Computed values

With r2SCAN, we obtain for Ca2TiIrO6 [P21/c] an energy above hull of 23 meV/atom, a cohesive energy of 5.95 eV/atom, a states at Fermi level of 0.39 per eV per atom, an unenhanced Sommerfeld coefficient of 9.1 mJ/(mol K²), a density of 6.12 g/cm³ and a formation energy with spin-orbit coupling of -2.668 eV/atom.
With r2SCAN, we obtain for VCr3Ni12 [P4/mmm] an energy above hull of 20 meV/atom, a cohesive energy of 4.47 eV/atom, a states at Fermi level of 0.86 per eV per atom, an unenhanced Sommerfeld coefficient of 32.5 mJ/(mol K²) and a density of 8.61 g/cm³.
Calculations on MoPt3Si5 [P3m1] with PBEsol+DMFT yield an electronic heat capacity coefficient γ of 10.737 mJ/(mol K²).
Calculations on Pd2Si [Pnma] with r2SCAN yield an energy above hull of 0.0 meV/atom, a cohesive energy of 4.97 eV/atom, a states at Fermi level of 0.19 per eV per atom, an unenhanced Sommerfeld coefficient of 1.35 mJ/(mol K²) and a density of 9.39 g/cm³. Experiment gives Pd2Si (Fe2P type, P-62m) a density of 9.589 g/cm³ (X-ray density). Experiment gives Pd2Si (P-62m) a Sommerfeld coefficient of 1.659 mJ/(mol K²) (low-temperature specific heat).
With r2SCAN, we obtain for CaYIrPd [F-43m] an energy above hull of 77 meV/atom, a cohesive energy of 5.07 eV/atom, a states at Fermi level of 0.15 per eV per atom, an unenhanced Sommerfeld coefficient of 1.44 mJ/(mol K²), a density of 8.75 g/cm³ and a formation energy with spin-orbit coupling of -0.687 eV/atom.
Calculations on NdMnGeH [P4/nmm] with r2SCAN yield an energy above hull of 0.0 meV/atom, a states at Fermi level of 0.03 per eV per atom, an unenhanced Sommerfeld coefficient of 0.28 mJ/(mol K²), a density of 6.78 g/cm³ and a net moment without 4f moments of 0.00 μB per formula unit.
Calculations on Sr2SbI [R-3m] with PBEsol yield a lowest optical phonon at the zone centre (negative if imaginary) of 53.14 cm⁻¹, a mean linear thermal expansion coefficient at 300 K of 23.29 10⁻⁶/K, a mean Grüneisen parameter at 300 K of 1.580, a heat capacity at constant pressure at 300 K of 101.32 J/(mol K) and an entropy at 298.15 K of 196.04 J/(mol K).
With PET-OMAD-S (machine-learned potential), we obtain for epsilon-Fe an entropy at 298.15 K of 22.36 J/(mol K). As measured, Fe (Im-3m) has a standard entropy of 27.3 J/(mol K) (298.15 K, evaluated compilation).
With PBEsol+DMFT, we obtain for the TiVGe (001) surface [P4/nmm] (t_film = 7.0 Å) an electronic heat capacity coefficient γ of 23.169 mJ/(mol K²).
With r2SCAN, we obtain for Sr3Ca2Au [Immm] an energy above hull of 69 meV/atom, a cohesive energy of 2.42 eV/atom, a states at Fermi level of 0.78 per eV per atom, an unenhanced Sommerfeld coefficient of 11.10 mJ/(mol K²), a density of 3.30 g/cm³ and a formation energy with spin-orbit coupling of -0.259 eV/atom.
Calculations on MnCo2Pt8 [C2/m] (with the lattice vectors of MnCo2Ni8) with PBEsol+DMFT yield an electronic heat capacity coefficient γ of 62.65 mJ/(mol K²).
With r2SCAN, we obtain for V4Cr3Ru [Pmmm] an energy above hull of 41 meV/atom, a cohesive energy of 4.58 eV/atom, a states at Fermi level of 0.55 per eV per atom, an unenhanced Sommerfeld coefficient of 10.32 mJ/(mol K²) and a density of 7.43 g/cm³.
Calculations on CoPt3 [C2/m] with PBEsol+DMFT yield an electronic heat capacity coefficient γ of 69.88 mJ/(mol K²).
With r2SCAN, we obtain for PdInSn3 [C2/m] an energy above hull of 143 meV/atom, a cohesive energy of 3.38 eV/atom, a states at Fermi level of 0.29 per eV per atom, an unenhanced Sommerfeld coefficient of 3.45 mJ/(mol K²), a density of 7.79 g/cm³ and a formation energy with spin-orbit coupling of -0.116 eV/atom.
Calculations on CuZnScTe3 [C2/m] (element: Cu) with r2SCAN, harmonic yield a ratio of the lowest phonon gap's upper edge to its lower (1 if there is no gap) by r2SCAN of 1, a zero-point energy by r2SCAN of 23.5 meV per atom, a vibrational entropy at 298 K by r2SCAN of 243.6 J/(mol K), a mean frequency of Cu's vibrations by r2SCAN of 116 cm⁻¹, a mean force constant of Cu by r2SCAN of 57 N/m and a root-mean-square displacement of Cu along one axis at 0 K by r2SCAN of 0.0523 Å.
Calculations on Sc2RuGe2 [P4/mbm] with r2SCAN yield an energy above hull of 20 meV/atom, a cohesive energy of 5.27 eV/atom, a states at Fermi level of 0.42 per eV per atom, an unenhanced Sommerfeld coefficient of 4.95 mJ/(mol K²) and a density of 6.48 g/cm³.
Calculations on MoMn3Ga2C2 [P3m1] with r2SCAN yield an energy above hull of 34 meV/atom, a cohesive energy of 4.68 eV/atom, a states at Fermi level of 0.46 per eV per atom, an unenhanced Sommerfeld coefficient of 8.56 mJ/(mol K²) and a density of 7.45 g/cm³.
With PET-OMAD-S (machine-learned potential), we obtain for Zn2STe [P3m1] a lowest optical phonon at the zone centre (negative if imaginary) of 47.55 cm⁻¹, a mean linear thermal expansion coefficient at 300 K of 6.513 10⁻⁶/K, a thermal expansion coefficient across the c axis at 300 K of 7.913 10⁻⁶/K, a thermal expansion coefficient along the c axis at 300 K of 3.711 10⁻⁶/K, a mean Grüneisen parameter at 300 K of 0.689 and a heat capacity at constant pressure at 300 K of 94.24 J/(mol K).
Calculations on Ba3Sc2O7 [I4/mmm] with r2SCAN yield an energy above hull of 81 meV/atom, a cohesive energy of 5.86 eV/atom, a states at Fermi level of 0.63 per eV per atom, an unenhanced Sommerfeld coefficient of 17.9 mJ/(mol K²) and a density of 5.39 g/cm³.
With r2SCAN+rVV10, we obtain for Si2Se [Cmcm] a vibrational entropy (50 K) of 8.4 J/(mol K), a vibrational entropy (100 K) of 24.9 J/(mol K), a vibrational entropy (200 K) of 54.3 J/(mol K), a vibrational entropy (298 K) of 77.7 J/(mol K), a vibrational entropy (600 K) of 125.1 J/(mol K) and a vibrational entropy (1000 K) of 162.3 J/(mol K).
With PBEsol+DMFT, we obtain for Cu4S3O [I-42m] (at 5 GPa) an electronic heat capacity coefficient γ of 6.840 mJ/(mol K²).
With r2SCAN, we obtain for NbW3 [P4/mmm] an entropy at 298.15 K of 126.44 J/(mol K).
Calculations on Ca6CuZn5 [Cmmm] with r2SCAN yield an energy above hull of 45 meV/atom, a cohesive energy of 2.16 eV/atom, a states at Fermi level of 0.62 per eV per atom, an unenhanced Sommerfeld coefficient of 17.4 mJ/(mol K²) and a density of 3.64 g/cm³.
With PBEsol+DMFT, we obtain for MoSiO2 [P3m1] (at 4 GPa) an electronic heat capacity coefficient γ of 3.192 mJ/(mol K²).
Calculations on stannite Cu2BeSnS4 with r2SCAN, quasi-harmonic to first order, at constant pressure, with the electrons' part, if any yield a heat capacity at constant pressure at 300 K by r2SCAN of 176.8 J/(mol K).
Calculations on CsCl-type RuSi [Pm-3m] with r2SCAN yield an energy above hull of 10 meV/atom, a cohesive energy of 6.13 eV/atom, a states at Fermi level of 0.12 per eV per atom, an unenhanced Sommerfeld coefficient of 0.56 mJ/(mol K²) and a density of 8.67 g/cm³. Experiment gives it a density of 8.5 g/cm³ (β, B2).
With PBEsol+DMFT, we obtain for Ti2Nb2N3 [I4/mmm] an electronic heat capacity coefficient γ of 8.736 mJ/(mol K²).
With r2SCAN+rVV10, we obtain for Tl4CdI6 [P4/mnc] an isochoric heat capacity (50 K) of 216 J/(mol K), an isochoric heat capacity (100 K) of 256 J/(mol K), an isochoric heat capacity (200 K) of 270 J/(mol K), an isochoric heat capacity (298 K) of 272 J/(mol K), an isochoric heat capacity (600 K) of 274 J/(mol K) and an isochoric heat capacity (1000 K) of 274 J/(mol K).
Calculations on W3VSe8 [P-6m2] (biaxially strained by +0.8% in the (10-10) plane) with PBEsol+DMFT yield an electronic heat capacity coefficient γ of 15.10 mJ/(mol K²).
With r2SCAN+rVV10, we obtain for La5PdTe4 [I4/mmm] an energy above hull of 56 meV/atom, a cohesive energy of 5.14 eV/atom, a states at Fermi level of 0.72 per eV per atom, an unenhanced Sommerfeld coefficient of 17.0 mJ/(mol K²), a density of 6.67 g/cm³ and a formation energy with spin-orbit coupling of -1.577 eV/atom.
Calculations on antiperovskite Nd3PbN with r2SCAN+rVV10 (remark: 4f levels left out) yield an energy above hull of 0.0 meV/atom, a states at Fermi level of 0.58 per eV per atom, an unenhanced Sommerfeld coefficient of 6.85 mJ/(mol K²), a density of 8.69 g/cm³ and a formation energy with spin-orbit coupling of -1.083 eV/atom.
Calculations on La8GaGe2 [C2/m] with r2SCAN yield an energy above hull of 86 meV/atom, a cohesive energy of 4.30 eV/atom, a states at Fermi level of 0.88 per eV per atom, an unenhanced Sommerfeld coefficient of 22.8 mJ/(mol K²) and a density of 6.52 g/cm³.